The first ionisation energy of sodium is 5.14 eV. The first ionisation energy of americium is 5.97 eV.